crystal & space group & case & method & result & experimental value \\
\hline
MoIr2Si3 & Pmc21 & - & r2SCAN meta-GGA & Mo 4d projected DOS at the Fermi level (states/eV per Mo atom) 1.26; Ir 5d projected DOS at the Fermi level (states/eV per Ir atom) 0.98; Si 3p projected DOS at the Fermi level (states/eV per Si atom) 0.26 & - \\
TiOF & P41212 & - & r2SCAN+U & energy above hull (E_hull) 23 meV atom⁻¹; density 3.91 g/cm3 & TiOF (rutile, P42/mnm): density = 4.22 g/cm³ (X-ray density, X-ray cell) \\
AlTiN & P3m1 & - & r2SCAN meta-GGA & density 3.89 g/cm3; energy above the convex hull of competing phases 155 meV atom⁻¹; atomization energy per atom 5.61 eV atom⁻¹; electronic density of states at the Fermi level N(EF) 0.40 per eV per atom & - \\
CdThF6 & Fm-3m & - & r2SCAN shifted to the HSE06 gap & energy at which direct absorption first reaches 10 per micrometre 9.14 eV; absorption coefficient at 589 nm from direct transitions 0.00 per μm; η_max of an ideal 0.5 μm thick solar cell (direct transitions only) 0.0 % & - \\
ScTaCr4 & F-43m & - & r2SCAN meta-GGA & calculated bandgap 0.00 eV & - \\
SrP3 & C2/m & calculated at 300 K & r2SCAN meta-GGA & lattice thermal conductivity along the a axis 2.5 W/mK; κL,b 2.8 W/mK; lattice thermal conductivity along [001] 2.9 W/mK & - \\
SrY2Se4 & Cmcm & - & r2SCAN+rVV10 & heat capacity per unit mass at constant volume and 298 K 0.289 J/(g K) & - \\
La2IrCl & R-3m & - & r2SCAN+rVV10 & D(EF) with spin-orbit interaction 0.32 per eV per atom; E_coh (SOC) 5.61 eV atom⁻¹ & - \\
C27H41NO8S & P1 & - & r2SCAN+rVV10 & energy above hull (E_hull) 164 meV atom⁻¹; atomization energy per atom 4.57 eV atom⁻¹; density 1.34 g/cm3 & - \\
Cr2SnGeO8 & C2/m & - & r2SCAN+U shifted to the HSE06 gap & index of refraction at 589 nm along a principal axis tilted 13° from a 2.42; index of refraction for b-polarized light (589 nm) 2.82; principal index of refraction at λ = 589 nm with vibration direction 14° from c 3.23 & - \\
CsOs(PO4)2 & P-3 & - & r2SCAN meta-GGA & hole effective mass in the ab plane 3.5 m0 & - \\
Ac2SnBr8 & C2/m & - & r2SCAN+rVV10 & average Bader volume per Ac atom 24.8 Å³; average Bader volume per Sn atom 23.7 Å³; average Bader volume per Br atom 37.1 Å³ & - \\
SrAg5 & P6/mmm & - & r2SCAN meta-GGA & visible light transmittance of a 10 nm film 50 %; hyperbolic bandwidth 0.00 eV; mean imaginary part of the interband dielectric function from 800 to 2500 nm 17 & - \\
Ca7Pd2Ag2 & Imm2 & - & r2SCAN meta-GGA & Vzz(Pd) 3.75 ×10²¹ V/m²; ηQ(Pd) 0.96; Pd NQCC (absolute value) 59.8 MHz; highest NQR transition frequency for Pd 15.9 MHz & - \\
Cd3Hg2Te5 & R3m & - & DFT (PBEsol) & elastic constant C44 12.17 GPa; Poisson's ratio from the Hill-averaged bulk and shear moduli 0.349; longitudinal wave velocity of the polycrystalline aggregate 3.005 km/s; S-wave velocity of the polycrystalline material 1.448 km/s; Debye temperature derived from elastic moduli 149.1 K & - \\
Pbca HfO2(010) on I-4 ZnGa2S4(100) & - & - & r2SCAN+rVV10 with HSE06 band edges & valence band offset Ev(film) − Ev(substrate) -2.70 eV; conduction band offset Ec(film) − Ec(substrate) -0.261 eV & - \\
FrAm2F8 & C2/m & - & r2SCAN meta-GGA & Drude plasma frequency 0.29 eV; vF,rms 0.21 ×10⁵ m/s; ρλ 134 ×10⁻¹⁶ Ω m²; minimum unscreened plasma frequency 0.25 eV; maximum Drude plasma frequency 0.34 eV; ρ × λ (best axis) 103 ×10⁻¹⁶ Ω m² & - \\
CdGeAsP & I212121 & Ge-site Co, at the chemical potential limit most favorable to the defect & r2SCAN with HSE06 band edges & defect formation energy at the valence band maximum (q = +1) 1.94 eV; defect formation energy at the valence band maximum (q = 0) 2.20 eV; defect formation energy at the valence band maximum (q = -1) 2.85 eV; defect formation energy at the valence band maximum (q = -2) 3.56 eV; defect formation energy at the valence band maximum (q = -3) 5.40 eV & - \\
MnFe2Br8 & C2/m & - & r2SCAN+U+rVV10 & electron effective mass along b 9.5 m0; electron m* (∥ c) 19 m0 & - \\
wolframite-type InNbO4 & - & - & HSE06 hybrid DFT & atomic volume 12.0 Å³ per atom & volume = 11.96 Å³/atom (diffraction) \\
Hf4SnC2S & P-6m2 & - & r2SCAN meta-GGA & Hf 5d projected DOS at the Fermi level (states/eV per Hf atom) 0.48; Sn 5s projected DOS at the Fermi level (states/eV per Sn atom) 0.052; Sn 5p projected DOS at the Fermi level (states/eV per Sn atom) 0.36; C 2p projected DOS at the Fermi level (states/eV per C atom) 0.070; S 3p projected DOS at the Fermi level (states/eV per S atom) 0.043 & - \\
BaAgAs & P63/mmc & neutral Ba vacancy, under barium-rich conditions & r2SCAN+rVV10 & formation energy before geometry optimization 4.07 eV; change in net magnetisation 0.0 μB & - \\
BaRhGa & P4/nmm & - & r2SCAN+rVV10 & reflection dip wavelength λ_dip 580 nm; reflectivity at the bottom of the spectral dip 45 % & - \\
Ge2SiO6 & Ibam & O vacancy & the study of a defect (r2SCAN, against HSE06's band edges) & formation energy of V_O at midgap in the O-poor limit 0.38 eV & - \\
orthorhombic LaGaO3 & Pnma & - & r2SCAN meta-GGA & √⟨u²⟩ per Cartesian component for La at 0 K 0.033 angstrom; √⟨u²⟩ per Cartesian component for Ga at 0 K 0.034 angstrom; √⟨u²⟩ per Cartesian component for O at 0 K 0.057 angstrom & - \\
Sr3Si2As4 & C2/c & - & r2SCAN+rVV10 & energy above hull (E_hull) 0.0 meV atom⁻¹; atomization energy per atom 4.09 eV atom⁻¹; density 4.27 g/cm3 & - \\
Mg2SnF6 & P-31m & - & r2SCAN meta-GGA & bulk modulus 75 GPa & - \\
Sc2InAl2 & Cmmm & - & r2SCAN meta-GGA & C_abs/V of a small sphere in water (400–700 nm) 14 μm²/μm³; C_abs/V of a small sphere in water (700–1350 nm) 5.2 μm²/μm³ & - \\
Pu2MnSi2 & C2/m & - & r2SCAN meta-GGA & nearest-neighbour spacing d(Si–Si) 2.42 angstrom; Mn–Si nearest-neighbor distance 2.50 angstrom; Pu–Si nearest-neighbor distance 2.95 angstrom & - \\
Ti3Cu2In3 & P-62m & - & r2SCAN meta-GGA & d(log moment)/d(log volume) 6.87; bulk modulus 108 GPa & - \\
LaScNi2Sn2 & P-3m1 & - & OFR2 & electronic density of states near the Fermi level (within about 0.2 eV) 0.455 states/eV per atom & - \\
AuSb2F12 & P-1 & - & HSE06 hybrid DFT & highest Au on-site moment magnitude within atom-centered spheres 0.64 μB & - \\